Task: give the experimental result for Na3Fe5O9 (C2/c, 68 atoms per cell, diffraction).
Answer: unit-cell volume 856 Å³

Task: give the experimental result for Sm4Au2O9 (Pbcn, Z = 4, diffraction).
Answer: unit-cell volume 849 Å³

Q: What unit-cell volume has been measured for Cu2PHO5 (Pnnm, 36 atoms per cell, 295 K, powder X-ray diffraction)?
A: 399 Å³.

Q: What unit-cell volume has been measured for Ti4(NbAl3)3 (P4/mmm, Z = 1, X-ray diffraction)?
A: 260 Å³.

Q: What unit-cell volume has been measured for ThRhSn (Fe2P type, P-62m, Z = 3)?
A: 200 Å³.

Task: give the experimental result for ZnO (P63mc, Z = 2, 293 K, diffraction).
Answer: unit-cell volume 48 Å³

Task: give the experimental result for YB6 (cubic, CsCl type, Pm-3m, 7 atoms per cell).
Answer: unit-cell volume 70 Å³

Task: give the experimental result for LuH2ClO2 (P21/m, 12 atoms per cell, 140 K, diffraction).
Answer: unit-cell volume 138 Å³

Task: give the experimental result for Tl6SeI4 (P4/mnc, Z = 2).
Answer: unit-cell volume 816 Å³

Task: give the experimental result for KH11C5O8S (P21, 52 atoms per cell, 140 K, diffraction).
Answer: unit-cell volume 461 Å³

Q: What unit-cell volume has been measured for SiO2 (high-quartz, P6222, 9 atoms per cell)?
A: 120 Å³.

Q: What unit-cell volume has been measured for Ba2Co9O14 (R-3m, hexagonal axes, Z = 3, 296 K, diffraction)?
A: 812 Å³.